Experimental results

- ScS (NaCl type, Fm-3m, 8 atoms per cell): unit cell volume (experimental) 140 Å³, or 17.50 Å³ per atom
- AgCe3SiS7 (hexagonal, P63, 24 atoms per cell): unit cell volume (experimental) 529.2 Å³, or 22.05 Å³ per atom
- HoSO4F (Pnma, 28 atoms per cell, powder X-ray diffraction): unit cell volume (experimental) 367 Å³, or 13.11 Å³ per atom
- K2GeF6 (P-3m1, 9 atoms per cell, Debye-Scherrer X-ray powder diffraction): unit cell volume (experimental) 127.2 Å³, or 14.13 Å³ per atom
- MnAs (NiAs type (B8), P63/mmc, Z = 2): unit cell volume (experimental) 68.43 Å³, or 17.11 Å³ per atom
- Ba3Fe2ReO9 (hexagonal BaTiO3 type, P63/mmc, 30 atoms per cell): unit cell volume (experimental) 412.2 Å³, or 13.74 Å³ per atom
- SrAsH3O5 (Pbca, 80 atoms per cell, diffraction): unit cell volume (experimental) 904.8 Å³, or 11.31 Å³ per atom
- C9H11ClFNPd (P-1, Z = 2, 110 K, diffraction): unit cell volume (experimental) 487.9 Å³, or 10.17 Å³ per atom
- LiH8C4ClO2 (P212121, Z = 4, 120 K, diffraction): unit cell volume (experimental) 629.5 Å³, or 9.84 Å³ per atom
- H4C6OF2 (P212121, Z = 4, 298 K, diffraction): unit cell volume (experimental) 551.6 Å³, or 10.61 Å³ per atom
- CrN (fcc metal lattice, Fm-3m, Z = 4, 298 K): unit cell volume (experimental) 70.96 Å³, or 8.87 Å³ per atom
- PdSb2 (pyrite, Pa-3, Z = 4): unit cell volume (experimental) 267 Å³, or 22.25 Å³ per atom
- RhSbSe (pyrite type, P213, 12 atoms per cell, 298 K, ordered): unit cell volume (experimental) 235.6 Å³, or 19.63 Å³ per atom
- BaMnO3 (P63cm, Z = 6, diffraction): unit cell volume (experimental) 403.7 Å³, or 13.46 Å³ per atom
- Ca3Cu3As4O16 (P21/c, 52 atoms per cell, diffraction): unit cell volume (experimental) 669.2 Å³, or 12.87 Å³ per atom
- ErSi2 (hexagonal, AlB2 type, P6/mmm, 3 atoms per cell, Si-deficient, also given as ErSi1.7): unit cell volume (experimental) 51.12 Å³, or 17.04 Å³ per atom
- PbTe (rocksalt, Fm-3m, Z = 4, 300 K): unit cell volume (experimental) 269.8 Å³, or 33.73 Å³ per atom
- GaAsO4 (P3121, 18 atoms per cell, 293 K, diffraction): unit cell volume (experimental) 245.4 Å³, or 13.63 Å³ per atom
- Ba3LiIr2O9 (P63/mmc, 30 atoms per cell, diffraction): unit cell volume (experimental) 413.9 Å³, or 13.80 Å³ per atom
- BaTiO3 (tetragonal perovskite type, P4mm, 5 atoms per cell): unit cell volume (experimental) 64.11 Å³, or 12.82 Å³ per atom
- SrN6 (Fddd, 56 atoms per cell, single crystal, single-crystal X-ray diffraction): unit cell volume (experimental) 835.7 Å³, or 14.92 Å³ per atom
- BaZnBi2 (I4/mmm, Z = 4, X-ray diffraction): unit cell volume (experimental) 519.4 Å³, or 32.46 Å³ per atom
- NaTl (Fd-3m, Z = 8, diffraction): unit cell volume (experimental) 419 Å³, or 26.19 Å³ per atom
- K3CdB5O10 (P21/c, Z = 4, 296 K, diffraction): unit cell volume (experimental) 1045 Å³, or 13.75 Å³ per atom
- Fe17Y2 ((R) rhombohedral, R-3m, hexagonal axes, 57 atoms per cell): unit cell volume (experimental) 775.3 Å³, or 13.60 Å³ per atom
- H5C5NO (P41212, Z = 4, 295 K, diffraction): unit cell volume (experimental) 423.3 Å³, or 8.82 Å³ per atom
- LiCrP2O7 (P21, 22 atoms per cell, 296 K, diffraction): unit cell volume (experimental) 250.3 Å³, or 11.38 Å³ per atom
- Ce3Pd4Si4 (Immm, Z = 2, single crystal, single-crystal X-ray diffraction): unit cell volume (experimental) 436.1 Å³, or 19.82 Å³ per atom
- CuRh2Se4 (spinel, Fd-3m, Z = 8): unit cell volume (experimental) 1081 Å³, or 19.30 Å³ per atom
- Cs2TiCl6 (Fm-3m, 36 atoms per cell): unit cell volume (experimental) 1074 Å³, or 29.83 Å³ per atom
- Be22Re (cubic ZrZn22 type, Fd-3m, Z = 8, 300 K, powder x-ray diffraction): unit cell volume (experimental) 1548 Å³, or 8.41 Å³ per atom
- CeNiAsO (tetragonal 1111 (ZrCuSiAs type), P4/nmm, Z = 2, 300 K, neutron powder diffraction): unit cell volume (experimental) 133.8 Å³, or 16.72 Å³ per atom